formula  symmetry  case  method  V/N [Å³/atom]  measured
Al5 As6 In2 Sb1  R3m  (0001)-plane biaxial strain: -0.75%  DFT-r2SCAN  25  -
Hf2IrAl3 intermetallic  P63/mmc  -  DFT-r2SCAN  17  -
pyrite iridium oxide  -  -  DFT-r2SCAN  10  IrO2 (P42/mnm): volume = 10.68 Å³/atom (diffraction)
vanadium chromium carbide (VCr2C)  Cmcm  -  DFT-r2SCAN  10  -
2H-niobium diselenide  -  -  rVV10  23  volume = 21.44 Å³/atom (diffraction)
rubidium erbium yttrium selenide (Rb3ErY2Se6)  C2/m  -  r²SCAN+rVV10  30  -
C3 Ca2 N6 Zn1  C2/m  P = 16 GPa  N12  11  -
zirconium platinum silicide (ZrPtSi)  Pnma  +1.2% axial strain in the [100] direction  DFT-r2SCAN  16  unstrained ZrPtSi (Pnma): volume = 16.17 Å³/atom (295 K, diffraction)